Simulation summary

Task: estimate the r²SCAN result for AgBa₃O₉Sb₂ (space group P-3m1, no. 164).
Answer: size of the spin moment per silver atom with spin-orbit interaction included 0.45 μ_B

Q: What does r2SCAN with HSE06 band edges give for Pr on Cd's site in Cd3BeS4 (space group I-42m) (site 2a at 0 0 0, in the growth that favours it most)?
A: The formation energy in the +1 charge state with the Fermi level at the valence band maximum is -0.68 eV, the formation energy in the 0 charge state with the Fermi level at the valence band maximum is 2.00 eV and the formation energy in the -1 charge state with the Fermi level at the valence band maximum is 5.50 eV.

Task: estimate the r²SCAN result for CoMnTaTi (space group F-43m, no. 216).
Answer: absorption cross section per unit volume of a small sphere in water from 400 to 700 nm 8.0 μm²/μm³ and absorption cross section per unit volume of a small sphere in water from 700 to 1350 nm 3.9 μm²/μm³

Task: estimate the r2SCAN+rVV10 result for Cl₂Si (space group Pnma, no. 62).
Answer: elastic stiffness constant C11 17.9 GPa, elastic stiffness constant C12 6.9 GPa, elastic stiffness constant C13 2.0 GPa, elastic stiffness constant C22 55.5 GPa, elastic stiffness constant C23 3.3 GPa and elastic stiffness constant C33 22.2 GPa

Q: What does r²SCAN give for Ba₂Cu₃GaSn₄ (space group P-4m2, no. 115)?
A: The Ba 5d projected DOS at the Fermi level (states/eV per Ba atom) is 0.35, the Cu 3d projected DOS at the Fermi level (states/eV per Cu atom) is 0.14, the Ga 4s projected DOS at the Fermi level (states/eV per Ga atom) is 0.056, the Ga 4p projected DOS at the Fermi level (states/eV per Ga atom) is 0.15, the Sn 5s projected DOS at the Fermi level (states/eV per Sn atom) is 0.050 and the Sn 5p projected DOS at the Fermi level (states/eV per Sn atom) is 0.49.

Q: What does r2SCAN with HSE06 band edges give for antisite arsenic on the antimony sublattice (AsSb) in As₃SbSi₂Zn₂ (space group C2, no. 5) (optimal growth conditions for forming the defect) (remark: Its formation energy is below zero at every Fermi level, so either the crystal takes up this defect in bulk, or a competing phase that would limit it isn't listed)?
A: The formation energy for EF in the middle of the band gap is -0.22 eV.

Q: What does r2SCAN+rVV10 give for PdTe (space group R-3m, no. 166)?
A: The N(EF) including spin-orbit coupling is 0.50 per eV per atom.

Q: What does r2SCAN+U give for Ag₅F₁₂Mn₂ (space group C2/m, no. 12)?
A: The band gap pressure coefficient is -17.2 meV/GPa, the calculated dE_g/d ln V is 0.89 eV, the calculated change in the smallest direct energy gap per unit volumetric strain is 1.87 eV, the logarithmic volume derivative of the magnetic moment is -0.04 and the hydrostatic bulk modulus is 51.6 GPa.

Task: estimate the r²SCAN result for Yb2Ge (space group Pnma).
Answer: cell volume per atom 25.7 Å^3/atom
In the lab, Yb2Ge (Pnma) shows a volume of 27.43 Å³/atom (diffraction).

Q: What does r2SCAN+rVV10 give for SrPdBi (space group P63/mmc)?
A: The ħω_p (intraband, unscreened) is 4.27 eV, the minimum unscreened plasma energy over polarizations is 1.88 eV, the lowest plasmon frequency is 1.67 eV, the width of the transparent window on the high-energy side of the plasmon is 0.00 eV, the fraction of incident sunlight absorbed by an opaque specimen is 51 % and the T_vis of a 10 nm film is 37 %.

Task: estimate the GW (G0W0 from r2SCAN) result for Cr₂O₄Si (space group Fddd, no. 70).
Answer: calculated min. direct gap 4.04 eV, calculated band gap in the presence of spin-orbit coupling 3.98 eV, quasiparticle weight at the valence band maximum 0.71 and Z(CBM) 0.73

Q: What does r2SCAN+U give for NiU3O10 (space group P-1)?
A: The elastic stiffness constant C45 is 14.2 GPa, the elastic stiffness constant C46 is -30.5 GPa and the elastic stiffness constant C56 is -33.6 GPa.

Task: estimate the the Boltzmann equation for a metal (r2SCAN, scaled by Ziman's formula, with PBEsol's spin-orbit correction) result for C₃Ga₂Hf₅ (space group R-3m, no. 166).
Answer: Ziman resistivity ρe-ph at T = 77 K (r²SCAN plus SOC correction, if any) 3.84 μΩ·cm

Q: What does rVV10 give for Ga₂In₂S₂SeTe (space group Cm, no. 8)?
A: The cell volume per atom is 28.4 Å^3/atom.

Task: estimate the r2SCAN+rVV10 result for O₃Sn₂Sr (space group Pnma, no. 62).
Answer: K0 28 GPa

Q: What does r2SCAN+U give for Ni2V2O7 (space group C2/m)?
A: The average on-site harmonic force constant for nickel is 144 N/m, the average on-site harmonic force constant for vanadium is 676 N/m and the average on-site harmonic force constant for oxygen is 237 N/m.

Task: estimate the r²SCAN result for the (0001) facet of anti-NiAs-type NNb (terminated by a half-occupied layer of Nb, with N beneath).
Answer: isotropic surface stress f (tensile positive) -2.6 N/m

Q: What does r²SCAN give for Au₃Cu₆Ga (space group P2₁/m, no. 11)?
A: The Cu 3d projected DOS at the Fermi level (states/eV per Cu atom) is 0.10, the Au 5d projected DOS at the Fermi level (states/eV per Au atom) is 0.083, the Ga 4s projected DOS at the Fermi level (states/eV per Ga atom) is 0.12 and the Ga 4p projected DOS at the Fermi level (states/eV per Ga atom) is 0.46.

Task: estimate the r2SCAN+rVV10 result for C28H40B2N8Ni (space group P-1).
Answer: average N Bader charge -0.90 e, average H Bader charge 0.01 e, average Ni Bader charge 1.00 e, average B Bader charge 2.09 e and average C Bader charge 0.06 e

Q: What does r²SCAN give for HfZrSbAs (space group P-3m1)?
A: The ⟨ε2^inter⟩ (800–2500 nm) is 34.

Task: estimate the r²SCAN result for Ag₂Au₈Sc (space group C2/m, no. 12).
Answer: Sc 3d projected DOS at the Fermi level (states/eV per Sc atom) 0.68, Ag 4d projected DOS at the Fermi level (states/eV per Ag atom) 0.043 and Au 5d projected DOS at the Fermi level (states/eV per Au atom) 0.066

Task: estimate the r²SCAN result for As₂GeZn (space group P-4m2, no. 115).
Answer: vibrational Helmholtz free energy at 50 K 32 meV per atom, vibrational Helmholtz free energy at 100 K 28 meV per atom, vibrational Helmholtz free energy at 200 K 10 meV per atom, vibrational Helmholtz free energy at 298 K -20 meV per atom, vibrational Helmholtz free energy at 600 K -152 meV per atom and vibrational Helmholtz free energy at 1000 K -388 meV per atom

Q: What does r2SCAN+rVV10 give for Cl₂Cs₂F₄Ti (space group C2/m, no. 12)?
A: The electron occupation of the 5p subshell per cesium atom is 6.0, the centroid of the occupied Cs 5p PDOS (E_VBM = 0) is -5.47 eV, the electron occupation of the 3d subshell per titanium atom is 1.9, the centroid of the occupied Ti 3d PDOS (E_VBM = 0) is -3.20 eV, the electron occupation of the 3p subshell per chlorine atom is 5.6 and the centroid of the occupied Cl 3p PDOS (E_VBM = 0) is -0.60 eV.

Task: estimate the r²SCAN result for AlSiAsS (space group P3m1) (remark: signs depend on the cell's orientation).
Answer: second-harmonic generation coefficient d33 -15.9 pm/V, second-harmonic generation coefficient d22 14.3 pm/V and second-harmonic generation coefficient d31 8.53 pm/V